BaB2HfO6 (R-3) (-1% uniaxial strain along [11-20]) was studied in HSE, where its lowest optical phonon frequency at Γ (imaginary shown as negative) equals 82.07 cm-1.
Within r²SCAN, MgVB4 (P6/mmm) is found to have a Vzz at the Mg nucleus of 0.11 ×10²¹ V/m², a η of the EFG at Mg of 0.66, a magnitude of the Mg quadrupole coupling constant of 0.525 MHz, a highest ν_NQR(Mg) of 0.147 MHz, a Vzz at the V nucleus of -1.71 ×10²¹ V/m² and a η of the EFG at V of 0.54.
A (11-20)-cut slab of Mg3Pd (about 12 Å thick) was studied in GGA-PBEsol, where its electron work function equals 3.87 eV.
Within r²SCAN+rVV10 shifted to the HSE06 gap, C16H18Cu4I4N6 (P-1) is found to have a refractive index at 589 nm in a direction 39° from the b axis of 1.84, a 589 nm refractive index for polarization 31° off the c-axis of 2.04 and a RI at 589 nm (vibration direction 41° from a) of 2.49.
C_O in PbAs2O6 (P-31m) (in the growth that favours it most) was studied in r²SCAN with HSE06 band edges (remark: further charges may be stable), where its formation energy in the +2 charge state with the Fermi level at the valence band maximum equals 2.11 eV, its formation energy in the +1 charge state with the Fermi level at the valence band maximum equals 3.84 eV, its formation energy in the 0 charge state with the Fermi level at the valence band maximum equals 5.41 eV and its formation energy in the -2 charge state with the Fermi level at the valence band maximum equals 10.91 eV.
The (10-11) surface of BaCa2Te3 (P-3m1) (ending in half a plane of Te over Ca, Te and Ba, from the bulk band edges) was studied in HSE, where its VBM depth below vacuum equals 5.12 eV.
Within r²SCAN, NiSi(010)/Si(001) interface with S substituted for Si (1.69×10¹⁴ per cm²) (remark: a nearly equal site gives another shift; an idealized interface; this method failed its lab check) is found to have an n-type SBH of 0.28 eV and a ΦBp of 0.50 eV.
Within r²SCAN+rVV10 and r²SCAN, Cd3ZnTe4 (I-42m) is found to have a strongest IR peak position of 146 cm-1, an infrared intensity IIR of the strongest IR-active phonon of 400 km/mol, a total IR intensity of 1007 km/mol and a highest polar LO phonon frequency of 187 cm-1.
CuMgScS3 (P21/m) was studied in r²SCAN shifted to the HSE06 gap, where its calculated onset–gap separation (E_onset − E_gap) equals 1.04 eV, its photon energy at which the direct absorption coefficient reaches 10 μm⁻¹ equals 3.18 eV, its α_dir(589 nm) equals 0.091 per μm and its ideal solar cell efficiency for a 0.5 μm thick absorber with direct absorption only equals 8.9 %.
tetragonal BaMoO4 was studied in evGW@r²SCAN, where its calculated largest energy gap near the Fermi level equals 7.163 eV and its calculated ε(lowest unoccupied) − ε(highest occupied) equals 7.163 eV. Experimentally, it has a band gap of 4.43 eV (Urbach fit of absorption edge).
Within r²SCAN, CaCdBr2 (R-3m) is found to have a lowest optical phonon frequency at Γ (imaginary shown as negative) of 14.36 cm-1, a one-third of the trace of the high-frequency dielectric tensor of 4.132, a polarization-averaged long-wavelength refractive index of 2.033 and a Δn (ne − no) of -0.286.
Within r²SCAN with HSE06 band edges, C_O in BiBO3 (P21/c) (site 4e at 0.43 0.61 0.33) (remark: further charges may be stable) is found to have a no. of unpaired electrons for defect charge +3 of 1, a no. of unpaired electrons for defect charge +2 of 0.00, a no. of unpaired electrons for defect charge +1 of 1, a no. of unpaired electrons for defect charge 0 of 0.00 and a no. of unpaired electrons for defect charge -2 of 0.00.